Computed values

## thallium hafnium bromide (space group P21/c, monoclinic)
HSE results
calculated direct band gap: 3.91 eV

## Cs4KLiGa2F12 (space group R-3m, rhombohedral)
r²SCAN results
formation enthalpy: -3.09 eV per atom

## half-Heusler ZrCoAs
LDA results
atomic volume: 15.6 Å³/atom

## WMoTe3Se (space group Pm, monoclinic)
HSE results
atomic volume: 26.8 Å³/atom

## Nb3Pd4Sb4 (space group P-43m, cubic)
GGA-PBE results
formation enthalpy: -0.16 eV per atom

## Ag2BeSiO4 (space group C222, orthorhombic)
r²SCAN results
magnetic moment per atom: 0.00 Bohr magnetons per atom

## MnB4 (space group Pnnm), double counting: fixed, kelvin: 600
PBEsol+DMFT at 600 K with a fixed double counting results
smaller of the magnetic-ion shares of the valence and conduction band edge states in DMFT, taken as 0 when no gap exists or a wide band sets it: 0.0 %
DMFT lasting moment m averaged over the Mn sites: 0.5 μ_B

## HgBr (space group I4/mmm)
r2SCAN+D4 results
atomic volume: 30.7 Å³/atom
measured: volume 30.00 Å³/atom (diffraction)

## GaNbTe (space group P4/nmm, tetragonal)
r²SCAN results
magnetic moment per atom: 0.00 Bohr magnetons per atom

## BaBe2(PO4)2 (space group P-3, trigonal)
r²SCAN results
formation enthalpy: -2.93 eV per atom

## LaAcFe2O6 (space group R-3)
r2SCAN+rVV10 results
mass per unit volume: 7.78 g/cc
formation energy with respect to competing phases: 2 meV/atom
E_coh per atom: 6.35 eV per atom

## RbAu2SbP2 (space group C2/c, monoclinic)
r2SCAN+rVV10 results
mass per unit volume: 7.43 g/cc
E_coh per atom: 3.33 eV per atom

## delafossite LaCuO2
MACE-MPA-0 (machine-learned potential) results
atomic volume: 18.4 Å³/atom
measured: volume 18.10 Å³/atom (diffraction)

## InGaPSb (space group R3m, rhombohedral), neutral H(i) center, simulation box of 28 atoms
r2SCAN+SOC results
mean density of states in a window of roughly ±0.4 eV centred on EF: 0.165 states/eV per atom

## KScO2 (space group R-3m, rhombohedral)
PET-OMAD-S (machine-learned potential) results
bulk modulus: 102 GPa

## marcasite FeS2 (space group Pnnm), -1.5% uniaxial strain along [001]
GGA-PBEsol results
atomic volume: 12.9 Å³/atom
measured: unstrained FeS2 (Pnnm): volume 13.61 Å³/atom (diffraction)